hafnium tungsten titanium carbide HfWTi2C4 (Pmmm) by PBEsol+DMFT => Sommerfeld coefficient γ 7.016 mJ/(mol K²)
L12 SnNi3 by PBEsol+DMFT => Sommerfeld coefficient γ 9.136 mJ/(mol K²) [experiment: SnNi3 (P63/mmc): Sommerfeld coefficient = 9 mJ/(mol K²) (from the heat capacity, on a polycrystal)]